[r²SCAN] orthorhombic magnesium tetraboride (MgB₄) in Pnma: total magnetic moment per atom = 0.0 μ_B/atom
[r²SCAN+U] triclinic Ca₈La₈NiCo₇Nb₈O₄₈ in P1: total magnetic moment per atom = 0.0 μ_B/atom
[HSE] Pd9Ni2Se in P4/mmm, on the lattice of Pd9Ni2Te (remark: doubtful): total magnetic moment per atom = 0.5 μ_B/atom
[MS2] Mo2S3 in P21/m: total magnetic moment per atom = 0.0 μ_B/atom
[r²SCAN+rVV10] monoclinic La₆Co₂C in C2/m: total magnetic moment per atom = 0.1 μ_B/atom
[r²SCAN] monoclinic K₃Pu₂TiS₆ in C2/m: total magnetic moment per atom = 0.9 μ_B/atom
[PBE0] α-manganese arsenide in P6₃/mmc: total magnetic moment per atom = 2.0 μ_B/atom [measured: saturation moment per atom 1.7 μB (hexagonal NiAs-type, single crystal, 0 K, magnetization)]
[r²SCAN] monoclinic Y₆AgIn₃ in P2₁/m: total magnetic moment per atom = 0.1 μ_B/atom
[r²SCAN] WCoIrRh in I-4m2: total magnetic moment per atom = 0.5 μ_B/atom
[r²SCAN+rVV10] rhombohedral lithium hexafluorotantalate (LiTaF₆) in R3̄: total magnetic moment per atom = 0.0 μ_B/atom
[r²SCAN] KCN in P4/mmm: total magnetic moment per atom = 0.0 μ_B/atom
[r²SCAN+U] Rb2AgCeBr6 in P21/c: total magnetic moment per atom = 0.1 μ_B/atom